{"formula": "SrSb", "sg": "P-62m, No. 189", "case": "temperature: 300, mass of: Sb, mass: 67.7", "xc": "Boltzmann equation in r²SCAN, with Sb's mass set to 67.7", "remark": "without scattering by electrons", "b-direction κph at 300 K from the Peierls–Boltzmann equation at the r²SCAN level, with one element assigned a different atomic mass [W m⁻¹ K⁻¹]": 3.14, "r²SCAN Boltzmann transport lattice thermal conductivity κ_lat along c at 300 K with an artificial mass for one element [W m⁻¹ K⁻¹]": 3.72}
{"formula": "Cu6SnWS8", "sg": "F-43m, No. 216", "xc": "r2SCAN", "remark": "signs depend on the cell's orientation", "linear electrooptic coefficient r41 (ionic term) [pm/V]": -0.08}
{"formula": "YHfPt", "sg": "Pnma, No. 62", "xc": "r2SCAN", "Im ε_inter at ħω = 3 eV": 10, "Im ε_inter at ħω = 5 eV": 11}
{"formula": "monoclinic HfO2", "case": "Lu_Hf-W_Hf complex", "xc": "r2SCAN", "relative energy of the most stable configuration found at 4.54 Å separation (q = +1, closest pair set to zero) [eV]": 0.26}
{"formula": "OsN2", "sg": "Pnnm, No. 58", "xc": "HSE06", "average DOS within approximately ±0.4 eV of the Fermi level [states/eV per atom]": 0.150, "polycrystalline shear modulus in the Voigt-Reuss-Hill approximation [GPa]": 266.8, "VRH-averaged elastic modulus E [GPa]": 657.0, "Poisson's ratio (Hill)": 0.231, "aggregate compressional wave velocity VP [km/s]": 7.494, "isotropic aggregate VS [km/s]": 4.430}
{"formula": "ErPaV2O8", "sg": "I-4, No. 82", "xc": "HSE06", "remark": "4f levels left out", "theoretical lowest direct bandgap [eV]": 2.35, "theoretical electronic band gap Eg with SOC included [eV]": 2.22}
{"formula": "Ca7As3O2", "sg": "I4/mmm, No. 139", "xc": "MS-PBEl", "average DOS within approximately ±0.4 eV of the Fermi level [states/eV per atom]": 0.433}
{"formula": "AgC5O3NH4S", "sg": "C2, No. 5", "xc": "r²SCAN+rVV10", "in-plane electron mass [m_0]": 3.0, "electron density-of-states effective mass [m_0]": 8.7, "NC (300 K) [cm⁻³]": 6.5e+20, "energy separation between the two lowest conduction bands [eV]": 0.03, "effective hole mass [m_0]": 5.8, "in-plane hole mass [m_0]": 4.4}
{"formula": "Ga4GeSb2Te", "sg": "I-42m, No. 121", "case": "Mg_Ga", "xc": "HSE06", "E(0/-) - E_VBM [eV]": 0.01, "E_CBM - E(0/-) [eV]": 0.90}
{"formula": "MgMn2Pt3", "sg": "P4/mmm", "xc": "r2SCAN", "average partial charge on magnesium by Bader partitioning [e]": 1.61, "average partial charge on manganese by Bader partitioning [e]": 0.98, "average partial charge on platinum by Bader partitioning [e]": -1.19}
{"formula": "In2S5", "sg": "Cc", "xc": "r²SCAN + SOC", "electrical conductivity per relaxation time σ/τ of the undoped material in its most conductive direction at 900 K [×10¹⁸ per Ω m s]": 0.0012, "undoped σ/τ along the second-best conducting axis at 900 K [×10¹⁸ per Ω m s]": 0.0012, "undoped electrical conductivity normalised by relaxation time τ (third principal axis, 900 K) [×10¹⁸ per Ω m s]": 0.0010}
{"formula": "ScPt2Si", "sg": "Pnma, No. 62", "xc": "r2SCAN", "net magnetic moment μ [μ_B/atom]": 0.0}
{"formula": "ordered Ga0.8Al0.2P", "sg": "R3m, No. 160", "xc": "LDA", "hole effective mass mh* harmonically averaged over directions [m_0]": 0.213}
{"formula": "PtSi", "sg": "I4/mcm, No. 140", "xc": "r2SCAN", "unscreened free-carrier plasma energy ħω_p [eV]": 3.18, "minimum unscreened ħω_p over polarizations [eV]": 2.67, "lowest bulk plasmon energy [eV]": 1.50, "spectral width of the transmission window above the plasmon [eV]": 0.00, "solar absorptance αs (opaque) [%]": 61, "VLT (10 nm film) [%]": 49, "experiment": "PtSi (Pnma): plasma energy = 3.69 eV (film, IR ellipsometry)"}
{"formula": "Mn3Cr3S8", "sg": "R-3m, No. 166", "xc": "r2SCAN", "3d-projected local density of states at the Fermi level per eV per manganese atom": 0.37, "3d-projected local density of states at the Fermi level per eV per chromium atom": 0.072, "3p-projected local density of states at the Fermi level per eV per sulfur atom": 0.23}
{"formula": "Pd2CuIn", "sg": "Fm-3m, No. 225", "xc": "PBEsol", "cell volume per atom [Å3/atom]": 15}
{"formula": "V2Cl3F", "sg": "C2/m, No. 12", "xc": "r²SCAN+U+rVV10", "in-plane electron mass [m_0]": 4.7, "electron density-of-states effective mass [m_0]": 11, "NC (300 K) [cm⁻³]": 9.2e+20, "splitting between the lowest CB and the next like-spin CB [eV]": 0.04, "effective hole mass [m_0]": 9.8, "in-plane hole mass [m_0]": 6.6}
{"formula": "C15 Laves phase TaV2", "xc": "r2SCAN", "cohesive energy (Ec) [eV/atom]": 5.85}
{"formula": "amorphous Hf18.18La18.18O63.64", "case": "F_O, ⟨…⟩ over sites", "xc": "r2SCAN", "remark": "the same calculation in HSE06 failed its lab check; a learned potential made the glass", "E(+/0) - E_VBM [eV]": 3.78, "E(0/-) - E_VBM [eV]": 3.86, "E(+/-) - E_VBM [eV]": 3.82}
{"formula": "beta-ZnP2", "sg": "P21/c", "case": "at 600 K", "xc": "r2SCAN", "cubic force at classical thermal amplitudes (% of harmonic)": 22, "four-phonon scattering as a percentage of all scattering of heat-carrying phonons": 11, "off-diagonal contribution to lattice thermal conductivity in percent": 3}
{"formula": "Ca4NiO6", "sg": "R-3c, No. 167", "case": "H_i", "xc": "r²SCAN with HSE06 band edges", "N_unpaired (q = +1)": 0.00, "N_unpaired (q = 0)": 1}
{"formula": "TaCo", "sg": "P4/mmm, No. 123", "xc": "LDA", "remark": "not the ground state", "net magnetic moment μ [μ_B/atom]": 0.1}
{"formula": "BaB2Se4", "sg": "Cc, No. 9", "case": "calculated at 600 K", "xc": "r²SCAN+rVV10", "phonon frequency below which 50% of the heat is carried [cm⁻¹]": 33, "phonon frequency below which 90% of the heat is carried [cm⁻¹]": 208}
{"formula": "Nb8Mo", "sg": "I4/mmm, No. 139", "xc": "r2SCAN", "colour parameter L*": 80, "a* (CIELAB colour)": 1, "b* value": -2, "CIE 1976 a,b chroma": 2}